orthorhombic InS [Pnnm] by rev-vdW-DF2 → theoretical density 5.15 g/cm³, energy above the convex hull of competing phases -19 meV/atom [measured: density 5.18 g/cm³]
c-BN, +3% (001) biaxial strain by DFT (PBEsol) → wavenumber of the lowest-lying optical phonon at the Brillouin zone centre (negative if imaginary) 979.0 1/cm, direction-averaged lattice contribution to the thermal conductivity at room temperature 680.6 W/m-K, basal-plane (⊥ c) lattice thermal conductivity at room temperature 685.3 W/m-K, κL along the c axis at room temperature 671.2 W/m-K, κl,avg (300 K, no isotope scattering) 1425 W/m-K [measured: unstrained BN (cubic, F-43m): thermal conductivity 6 W/(cm K) (polycrystal); unstrained BN (zincblende, F-43m): thermal conductivity 7.6 W/(cm K), or 760 W/(m K) (298 K)]
elpasolite Cs2NaSbCl6 by G0W0 from r2SCAN (with r2SCAN's spin-orbit coupling added) → theoretical direct bandgap Eg,dir (G0W0 with SOC) 5.27 eV, theoretical difference between the direct and fundamental band gaps (G0W0+SOC) 0.21 eV
gray tin (Sn), [110] axis strained uniaxially by -2.4% by r2SCAN meta-GGA → theoretical density 5.632 g/cm³, average distance from each atom to its closest neighbor 2.826 angstrom, shortest bond length from Sn to its first coordination sphere 2.826 angstrom, distance from tin to the furthest atom in its first coordination sphere 2.841 angstrom, mean lateral strain ε_lat 0.628 % [measured: unstrained Sn (grey, diamond, Fd-3m): density 5.75 g/cm³ (298 K)]
oldhamite (CaS), Na at the Ca position (Na_Ca) by the study of a defect (r2SCAN, against HSE06's band edges, with one trapped carrier's self-interaction removed) → ΔHf of the defect at EF = E_VBM + Eg/2 in its most favorable growth limit -0.24 eV
RbBiTeS [R3m] by HSE06 hybrid DFT → theoretical smallest direct gap 2.02 eV
wurtzite CdTe [P6_3mc], under an applied pressure of 6 GPa by r2SCAN meta-GGA → theoretical bandgap energy 1.58 eV [measured: CdTe (P63mc): band gap 1.47 eV (film, UV-Vis absorption)]
YInN2 [P-4m2] by DFT-LDA → theoretical min. direct gap 1.552 eV
CsTaB2O6 [Cm] by r2SCAN meta-GGA → formation energy per atom -2.79 eV per atom
InAlO3 [P6_3/mmc] by r2SCAN meta-GGA → theoretical density 5.80 g/cm³, energy above the convex hull of competing phases 32 meV/atom, cohesive energy of the solid 5.45 eV per atom
LaTe2 [Pnma] by DFT (PBE) → theoretical density 6.72 g/cm³, energy above the convex hull of competing phases 130 meV/atom, cohesive energy of the solid 4.29 eV per atom, electronic DOS g(EF) 0.97 per eV per atom [measured: LaTe2 (Fe2As structure, P4/nmm): density 6.82 g/cm³]
Na3ScF6 [P2_1/c] by r2SCAN meta-GGA → total magnetic moment per atom 0.00 μ_B/atom
hcp Hf, under an applied pressure of 2 GPa by DFT (PBEsol) → wavenumber of the lowest-lying optical phonon at the Brillouin zone centre (negative if imaginary) 77.60 1/cm, ρph(300 K) in the ab plane 30.27 μΩ-cm, phonon-limited electrical resistivity ρc at room temperature 27.14 μΩ-cm, EPC constant λ 0.412, electron mean free path (EMFP) at room temperature 5.148 nm [measured: Hf (P63/mmc) at ambient pressure: electron–phonon coupling constant 0.34 (empirical, from tunnelling, Tc and specific heat); Hf (hexagonal, P63/mmc) at ambient pressure: resistivity 32 μΩ cm (single crystal, in the basal plane, 273 K), resistivity 32.7 μΩ cm (single crystal, along c, 273 K)]
2H-SnS2 [P-3m1], +0.75% (0001) biaxial strain by r2SCAN+rVV10 → mh* (harmonic average over directions) 0.580 m₀, ΔE vs. the undeformed cell 1.295 meV/atom, average in-plane normal stress (+ tensile, − compressive) 1.197 GPa
LuHfPb [P4/nmm] by PBEsol with the coupling to phonons → γ 5.08 mJ/(mol K²)
Ba2HfO4 [I4/mmm] by PET-OMAD-S (machine-learned potential) → volume 16.4 Å^3/atom
Cs2TlHgBr2Cl4 [I4/mmm] by r2SCAN+rVV10 → theoretical bandgap energy 0.00 eV
Ti2SnAs [P-6m2] by r2SCAN meta-GGA → total magnetic moment per atom 0.00 μ_B/atom
S3BrCl [Pc] by r2SCAN+rVV10 → total magnetic moment per atom 0.00 μ_B/atom
RuO2 [P42/mnm], -1.5% biaxial strain in the (001) plane by DFT (PBEsol) → cell parameter a 4.399 angstrom, c 3.126 angstrom, theoretical density 7.304 g/cm³, average distance from each atom to its closest neighbor 1.914 angstrom, shortest bond length from O to its first coordination sphere 1.914 angstrom, distance from oxygen to the furthest atom in its first coordination sphere 1.969 angstrom [measured: unstrained RuO2 (P42/mnm): density 7.2 g/cm³ (293 K); unstrained RuO2 (tetragonal, P42/mnm): a = 4.51, c = 3.11 Å]
PdZn [P4/mmm], with the lattice vectors of NiZn by MS2 → density of electronic states g(E) within roughly 0.2 eV on either side of the Fermi level 0.177 states/eV per atom, average vF 12.13 10⁵ m/s
U3ZrSb5 [P63/mcm] by r2SCAN+rVV10 → theoretical density 10.03 g/cm³, energy above the convex hull of competing phases -55 meV/atom, cohesive energy of the solid 4.95 eV per atom, electronic DOS g(EF) 0.57 per eV per atom
ZrO2 [P42/nmc], +3% biaxial strain in the (001) plane by rVV10 → ΔE vs. the undeformed cell 32.35 meV/atom, average in-plane normal stress (+ tensile, − compressive) 14.27 GPa
V4Si2O11 [P-1] by r2SCAN+U → theoretical density 4.13 g/cm³, energy above the convex hull of competing phases 45 meV/atom
GeC [R-3m] by DFT (PBEsol) → VRH shear modulus G 133.1 GPa, Hill-averaged Young's modulus 314.1 GPa, c11 381.9 GPa, c12 70.22 GPa, c13 36.78 GPa
GeSb2Te4 [R3m], sheet, 1 layer by DFT-LDA → cleavage energy Ecl 0.42 J m⁻²
ilmenite-type MgSnO3 by r2SCAN+rVV10, averaged at 300 K → avg. mh* 2.66 m₀
BaIn2Pb2 [I4/mmm], element: Ba by PBEsol, harmonic → lowest Γ-point optical phonon frequency (PBEsol, negative if imaginary) 27 1/cm, GGA-PBEsol frequency of the top Gamma-point phonon excluding the LO shift 162 1/cm, lowest phonon frequency at cell-doubling q-points (PBEsol, negative if imaginary) 23 1/cm, PBEsol frequency of the most unstable phonon mode (negative, or 0 if no mode is unstable) 0 1/cm, maximum phonon frequency (PBEsol) 166 1/cm, average phonon frequency (PBEsol) 73 1/cm
InBr [Cmcm] by an optimally tuned hybrid with spin-orbit coupling → theoretical bandgap energy 1.59 eV [measured: band gap 2.13 eV (single crystal, 2 K, wavelength-modulated absorption)]
TaSbO4 [P-1] by r2SCAN meta-GGA → formation energy per atom -2.38 eV per atom
PdTl3I [Pm-3m] by r2SCAN+rVV10 → volume 30.7 Å^3/atom
Li4H3I [Pm-3m] by DFT (PBEsol) → me* 0.61 m₀